## MgAl2GeN4 in I-42m
hybrid DFT (HSE06) results
lattice thermal conductivity in HSE06 at 300 K in the best direction: 94.14 W/(m K)

## Na2VCl5 in C2/m
r2SCAN+U+rVV10 results
electron mass (at 9° from the normal to the ab plane): 42 m_e

## LaMg3As3 in P63/mmc
HSE06 + spin-orbit coupling results
undoped carriers of each sign (600 K): 1.2e+15 per cm³
undoped carriers of each sign (900 K): 1.1e+17 per cm³

## Pd2AuAl2 in P4/mbm
DFT (r2SCAN) results
shear modulus: 48.3 GPa
Young's modulus: 131 GPa
Poisson ratio: 0.36
density: 10.2 g/cm³
hydrostatic bulk modulus: 154 GPa
universal anisotropy index: 0.11

## ScW in P4/nmm
DFT (r2SCAN) results
states at Fermi level with spin-orbit coupling: 0.74 per eV per atom
cohesive energy with spin-orbit coupling: 5.65 eV/atom

## berthierite (FeSb2S4)
HSE06, corrected for spin-orbit coupling results
formation energy: -0.40 eV per atom
measured: formation enthalpy -256.2 kJ/mol (298.15 K, critical compilation of equilibrium and calorimetric data)

## BaAgSb in R3m
r2SCAN+rVV10 results
mean Bader charge (Ba): 1.32 e
mean Bader charge (Ag): -0.36 e
mean Bader charge (Sb): -0.96 e

## P-3m1 SnS2(0001) on Fm-3m SnF3(100), fit 2
r2SCAN+rVV10 results
work of separation: 0.153 J/m²
shortest distance across: 2.81 Å
interface dipole: -0.119 eV

## Gd3Cu4Sn4 in Immm
DFT (r2SCAN) results
calculated band gap with spin-orbit coupling: 0.00 eV

## ZrTiRu in Imma
DFT (r2SCAN) results
field gradient Vzz (Zr): 3.31 ×10²¹ V/m²
field gradient's asymmetry (Zr): 0.66
quadrupole coupling size (Zr): 14.1 MHz
highest NQR line (Zr): 3.94 MHz
field gradient Vzz (Ti): 3.35 ×10²¹ V/m²
field gradient's asymmetry (Ti): 0.36

## NaGaGeO4 in I-4
DFT (r2SCAN) results
electron effective mass: 0.41 electron masses

## HfVI6 in C2/m
rVV10 results
magnetic moment: 0.00 μB per atom